r²SCAN+rVV10 with HSE06 band edges predicts that Fm-3m ZrB12(100) on Ia-3 Pr2O3(100) (remark: this method failed a lab check: a barrier's change between two metals on one substrate; 4f levels left out) has a Schottky barrier height for electrons of 2.12 eV and a Schottky barrier height for holes of 2.92 eV. mBEEF gives Ge₂CdBr₆ (space group P3̄1m) an electron effective mass of 0.51 m0. r2SCAN gives MnPdPtCu (space group F4̄3m) a N(EF) including spin-orbit coupling of 0.23 per eV per atom. r²SCAN+rVV10 predicts that Tl₂CeNp₂S₆ (space group C2/m) (remark: One compound that might be among its lowest competing phases, CeNpS3 (from Alexandria, space group Pnma, with 20 atoms in its primitive cell), went uncalculated, so the energy above the hull may be too low) has an energy above the ground-state hull of 67 meV atom⁻¹. r²SCAN+rVV10 gives Th₃N₄(011̄5) on a FeP₂(001) substrate an ideal work of separation of 1.96 J/m², a minimum interfacial distance of 1.66 Å and an interfacial dipole of -1.74 eV. r²SCAN+rVV10 predicts that AlSbI6 (space group C2/m) has a mean atoms-in-molecules (AIM) charge on Al of 2.18 e, a mean atoms-in-molecules (AIM) charge on Sb of 1.01 e and a mean atoms-in-molecules (AIM) charge on I of -0.53 e. HSE06 gives Hf₂MnAu (space group P4/mmm) (remark: without LO-TO splitting) a highest-frequency Γ mode without LO–TO splitting of 243 cm⁻¹. PBEsol+DMFT gives cubic Laves phase YCo2 (space group Fd-3m) a maximum dynamically screened moment of a d shell in the paramagnetic state of 0.336 μ_B, a max. instantaneous d moment of 1.482 μ_B and a quasiparticle mass enhancement of 1.621. r²SCAN+rVV10 predicts that NpSe₄Cl₆ (space group P1̄) has a saturation magnetization of 0.11 T. r²SCAN+D4 gives ScSbTe₃ (space group Pnma) a B0 of 25 GPa. r2SCAN gives Cu₂V₇S₁₂ (space group P1̄) a magnetic moment at the Cu site of -0.11 μ_B. r²SCAN+rVV10 predicts that the (001) surface of Gd2BiO2 (space group I4/mmm) has a workfunction of 5.37 eV.